DFT results

Zr6RuSn2 (P-62m) | DFT-r2SCAN | plasma frequency: 3.64 eV | rms Fermi velocity ⟨v_F²⟩^(1/2): 3.12 ×10⁵ m/s | ρλ: 12.8 ×10⁻¹⁶ Ω m² | lowest plasma frequency ωp: 2.29 eV | largest principal plasma frequency: 5.41 eV | electrical resistivity times electron mean free path (ρ·λ) for transport along the best axis: 6.38 ×10⁻¹⁶ Ω m²
MnPt4 (I4/m) | DFT-r2SCAN | DOS at the Fermi level (SOC included): 0.99 per eV per atom | cohesive energy Ec including the spin-orbit interaction: 5.10 eV atom⁻¹
BeZnGe2As4 (I-4) | Boltzmann equation in r2SCAN | off-diagonal fraction κOD/κL at 300 K (BTE, r2SCAN): 0.19 % | ratio of largest to smallest principal lattice thermal conductivity at 300 K from the phonon Boltzmann equation at the r²SCAN level: 1.15 | lowest directional κL at 300 K (r2SCAN, phonon BTE): 25.16 W/m-K | average phonon linewidth-to-frequency ratio at 300 K from the Boltzmann transport equation with r2SCAN: 0.43 % | average lattice thermal conductivity at 300 K (r2SCAN): 27.7 W/m-K
C18H12FeN5O3 (P21) | r2SCAN+rVV10 | average volume of iron atoms by Bader partitioning: 9.2 Å3 | average volume of carbon atoms by Bader partitioning: 9.9 Å3 | average volume of oxygen atoms by Bader partitioning: 18.3 Å3 | average volume of nitrogen atoms by Bader partitioning: 12.3 Å3 | average volume of hydrogen atoms by Bader partitioning: 6.0 Å3
Na2CdOF2 (P4/nmm) | r2SCAN+rVV10 | magnetization M: 0.00 μ_B/atom
Ca2YPt (P4mm) | DFT-r2SCAN | shortest Y–Pt bond length: 2.91 angstrom | shortest Ca–Pt bond length: 3.14 angstrom | nearest-neighbour Ca–Ca distance: 3.58 angstrom
RuRh7 (Fm-3m) | revTPSS | heat of formation: 0.02 eV atom⁻¹
ZnO (000-1) contacted by VSb2 | DFT-r2SCAN | interfacial energy γ: 0.44 J/m²
ScMg6Zr (P4/mmm) | DFT-r2SCAN | calculated VBM–CBM gap: 0.00 eV
YCu4Ge2 (Cmmm) | DFT-r2SCAN | heat of formation: -0.34 eV atom⁻¹
delafossite AgAlO2 (R-3m) | DFT-r2SCAN (remark: without LO-TO splitting) | maximum zone-center phonon frequency (no LO-TO splitting): 712 cm⁻¹ [experiment: highest zone-centre phonon 711 cm⁻¹ (3-layer polytype, powder, Raman)]
ZrNb2Mn3 (P4/mmm) | DFT-r2SCAN | bulk modulus B0: 92 GPa
MnPS3 (P-31m) | r2SCAN+rVV10 | shortest P–S bond length: 2.03 angstrom | shortest Mn–S bond length: 2.60 angstrom
Zr4IrBi2 (I4/mcm) | DFT-r2SCAN | electric field gradient Vzz at Zr: 6.47 ×10²¹ V/m² | zirconium electric field gradient (EFG) asymmetry parameter: 0.11 | Zr NQCC (absolute value): 27.5 MHz | position of the highest-frequency peak in the zirconium NQR spectrum: 8.23 MHz | electric field gradient Vzz at Bi: 17.2 ×10²¹ V/m²
Pt3Te2Se4 (Cm) | BEEF-vdW | heat of formation: -0.33 eV atom⁻¹
Sc3RuCoGa4 (P-6), -0.8% biaxial strain parallel to (0001) | SevenNet-l3i5 (machine-learned potential) | mean atomic volume: 16.5 Å^3/atom
K2BeF4 (Pnma) | DFT-r2SCAN | electron density-of-states effective mass: 0.57 m₀ | effective density of states in the conduction band at 300 K: 1.1e+19 cm⁻³ | energy separation to the next conduction band: 1.44 eV | hole effective mass mp*: 15 m₀ | valence-band density-of-states effective mass: 11 m₀ | effective DOS Nv (T = 300 K): 8.8e+20 cm⁻³
Rb3Co(NO3)Cl4 (Pnma) | r2SCAN+U | mean atomic volume: 24.7 Å^3/atom [experiment: volume 24.33 Å³/atom (173 K, diffraction)]
CsLiHgTe2 (I-4m2), N substituting for Te (N(Te)) | DFT-HSE06 | acceptor level (0/−) above Ev: 1.13 eV | acceptor level (0/−) below Ec: 0.38 eV
BaCu(TeO3)2 (C2/c), at 600 K | DFT-r2SCAN | lattice thermal conductivity (kL): 1.1 W/m-K | isotope-pure lattice thermal conductivity (LTC): 1.1 W/m-K | κ_lat (grain size 100 nm): 0.97 W/m-K | lattice thermal diffusivity (D_lat): 0.49 mm²/s | constant-volume volumetric heat capacity ρc_v: 2.17 MJ/(m³ K) | anharmonic phonon line width in % of frequency (heat-capacity-weighted average): 7.0
aluminum scandium oxynitride glass (Sc/(Al+Sc) = 0.41, N/(N+O) = 0.08) | r2SCAN+rVV10 (remark: a learned potential made the glass) | mass density: 3.477 g/cm3 | Young's modulus E: 154.742 GPa | avg. CN of cations: 5.061 | average bond distance: 1.961 angstrom | ΔE_form: -3.302 eV atom⁻¹
CuGaSeS (Cc) | DFT-HSE06 | ρ: 4.949 g/cm3 | average nearest-neighbour interatomic distance: 2.333 angstrom | a: 7.789 angstrom | lattice constant b: 7.791 angstrom | lattice constant c: 6.634 angstrom | ∠(a, c) of the conventional cell: 125.5 degrees
LaCu4 (I-4m2) | DFT-r2SCAN | resistivity–mean free path product along the worst axis: 37.3 ×10⁻¹⁶ Ω m²
CaNiCu2 (R3m) | DFT-PBEsol | heat of formation: -0.06 eV atom⁻¹
Sc4GeAs2S (P2/m) | DFT-r2SCAN | real part ε1 of the complex permittivity for 633 nm light: 7.5 | Im(ε) at 633 nm: 13
Nb4V2Zn3C3 (C2/c) | DFT-r2SCAN | Nb-4d N(EF) per eV per Nb atom: 0.58 | V-3d N(EF) per eV per V atom: 0.87 | Zn-3d N(EF) per eV per Zn atom: 0.012 | C-2p N(EF) per eV per C atom: 0.027
BaMg2Au (Cmcm) | DFT-r2SCAN | width of the photon-energy range with hyperbolic dispersion: 0.00 eV | avg. Im ε_inter for λ from 800 to 2500 nm: 33
MgZn3Hg2Te6 (C2), +0.8% biaxial strain in the (001) plane | GLLB-SC | calculated lowest direct band-gap energy E_dir: 1.160 eV
CrSb2 (Pnn2) | DFT (LDA) | magnetization M: 0.00 μ_B/atom [experiment: CrSb2 (I4/mcm): saturation moment per atom 0.4 μB (saturation moment)]
C2/m TaTe2(20-1) on P42/mnm SnO2(100) | r2SCAN+rVV10 (remark: this method failed a lab check: work of separation) | work of separation: 0.403 J/m²
CsAu3S2 (P-3m1), electrons | HSE06+SOC | maximum PF/τ at 300 K: 17 ×10¹⁰ W/(m K² s) | maximum PF/τ at 600 K: 51 ×10¹⁰ W/(m K² s) | maximum PF/τ at 900 K: 82 ×10¹⁰ W/(m K² s)
ScB3O6 (C2) | DFT-r2SCAN | bulk modulus B0: 80 GPa